DFT results

[r2SCAN meta-GGA] huntite-type Al3B4HoO12: formation enthalpy = -3.09 eV atom⁻¹
[r²SCAN+rVV10] Sb [I41/amd, #141]: plasma frequency = 10.44 eV, root mean square (RMS) electron velocity on the Fermi surface = 16.0 ×10⁵ m/s, product of resistivity and mean free path = 7.35 ×10⁻¹⁶ Ω m², min. plasma freq. = 10.13 eV, highest plasma frequency ω_p in any direction = 10.59 eV, electrical resistivity times electron mean free path (ρ·λ) for transport along the best axis = 7.18 ×10⁻¹⁶ Ω m²
[r2SCAN meta-GGA] TaNb11Si11B [Cm], (42-1) surface: γ_surf = 1.52 J/m^2
[r2SCAN meta-GGA] CaLaRh4Sn2 [P-6m2, #187]: 5d-projected electron count per La site in the occupied bands = 2.0, occupied La 5d band center relative to the Fermi level = -2.54 eV, 4f-projected electron count per La site in the occupied bands = 0.2, occupied La 4f band center relative to the Fermi level = -1.72 eV, 4d-projected electron count per Rh site in the occupied bands = 8.6, occupied Rh 4d band center relative to the Fermi level = -2.07 eV
[r²SCAN with HSE06 band edges] heidornite (B5Ca3ClH2Na2O18S2), Mg at the Na position, growth conditions giving the lowest defect formation energy: defect formation energy at mid-gap = 1.76 eV
[r²SCAN+rVV10 with HSE06 band edges] GeO [Pca21, #29], O vacancy (remark: further charges may be stable): ZPL position for hole capture by a center of charge -2 = 1.64 eV, d_FC (hole capture, initial charge state -2) = 0.52 eV, mean energy of the phonons coupled to hole capture by a centre of charge -2 = 32 meV, classical energy barrier for hole capture by multiphonon emission at charge -2 = 0.60 eV, vertical emission energy for radiative hole capture by the -2 state = 1.12 eV, 300 K emission peak width (FWHM) for capture of a VBM hole by the -2 charge state = 0.41 eV
[HSE06 hybrid DFT] ZrSi2O6 [C2/c], (110) surface, ending in O over ZrO, from the bulk band edges: surface electron affinity χ = 1.42 eV
[r²SCAN+rVV10] β-NaFeO2-type InLiS2: volume = 22.5 Å^3/atom; vs experimental value: volume 22.43 Å³/atom (diffraction)
[HSE06 hybrid DFT] cubic perovskite Cl3MnTl [Pm-3m, #221]: shear modulus (isotropic average) = 17.2 GPa, effective isotropic Young modulus Y = 44.5 GPa, Poisson's ratio (polycrystalline average) = 0.290, elastic stiffness constant C11 = 60.6 GPa, elastic stiffness constant C12 = 22.6 GPa, elastic stiffness constant C13 = 22.6 GPa
[GGA-PBEsol] Sc4Mn4Si3Ge [Pm]: volume = 15.0 Å^3/atom
[r²SCAN+U] CuFe2(PO4)3 [C2/c]: volume = 12.0 Å^3/atom
[DD-RSH-CAM] BaGaNdO4 [P212121, #19], K at the Ba position (remark: 4f levels left out): (-1/+1) thermodynamic transition level above the valence band edge = 1.72 eV, (-1/+1) thermodynamic transition level below the conduction band edge = 5.03 eV
[r2SCAN meta-GGA] As4KN3O6 [P6/mmm, #191]: band gap pressure coefficient = 136 meV/GPa, theoretical volumetric deformation potential of the energy gap = -3.45 eV, theoretical V(∂E_g^dir/∂V) = -0.68 eV, inverse volume compressibility = 25.5 GPa
[r²SCAN+D3(BJ)] S2Se2TaW [P-6m2, #187]: lowest zone-center optical phonon frequency (negative if imaginary) = 21.65 1/cm
[r2SCAN meta-GGA] CsF6HfIn [P312, #149]: mean net atomic charge of Cs from Bader analysis = 0.95 e, mean net atomic charge of In from Bader analysis = 0.95 e, mean net atomic charge of Hf from Bader analysis = 2.89 e, mean net atomic charge of F from Bader analysis = -0.80 e
[r²SCAN+rVV10 with HSE06 band edges] SrTiO3(100) on Cu2CdSnS4(001): hole barrier from the film into the substrate = -1.46 eV, electron barrier from the substrate into the film = 0.81 eV
[HSE06 hybrid DFT] AsF6NS2 [C2/m, #12]: theoretical direct gap E_g^dir = 3.33 eV, theoretical E_gap with SO coupling = 3.31 eV
[r2SCAN meta-GGA] GaO(011) surface [Aea2, #41] (remark: may be polar): γ_surf = 1.32 J/m^2
[r²SCAN+rVV10] P63/mmc Zr3Al3C5(0001) on P63/mmc Mg(0001), fit 2: interface separation energy = 1.58 J/m^2, smallest cross-interface atomic separation = 2.81 Å, work function of the film minus that of the substrate = -1.07 eV
[r2SCAN meta-GGA] Ba3O9PaPu2 [C2/m, #12]: magnetic moment = 0.00 Bohr magnetons per atom
[r²SCAN+U and HSE06] CaF6W [R-3, #148]: centre of the most intense infrared absorption band = 499 1/cm, infrared intensity I_IR of the strongest IR-active phonon = 1154 km/mol, total infrared absorption intensity = 2448 km/mol, highest infrared-active longitudinal optical mode frequency = 632 1/cm
[HSE06 hybrid DFT] ordered NbVRuAl0.75Ga0.25 [P-43m, #215], in the unit cell of Nb4Mn4Ru4Al3Ga: magnetic moment = 0.75 Bohr magnetons per atom
[r²SCAN+rVV10 shifted to the HSE06 gap] CsNbS3 [P21/m]: theoretical onset–gap separation (E_onset − E_gap) = 0.10 eV, ideal solar cell efficiency for a 0.5 μm thick absorber with direct absorption only = 28.7 %
[r²SCAN+rVV10] At2Pb [R-3m, #166], two-dimensional structure, 1L nanosheet: surface electron affinity χ = 3.72 eV